Simulation summary

Crystal  Space group  Method  Cu spin moment [Bohr magnetons]  expt.
Ca2CuO3  Immm  MS2  0.54  ordered moment = 0.09 μB (quasi one-dimensional corner-sharing Cu-O chain structure, single crystal, for Cu, zero-field muon spin relaxation)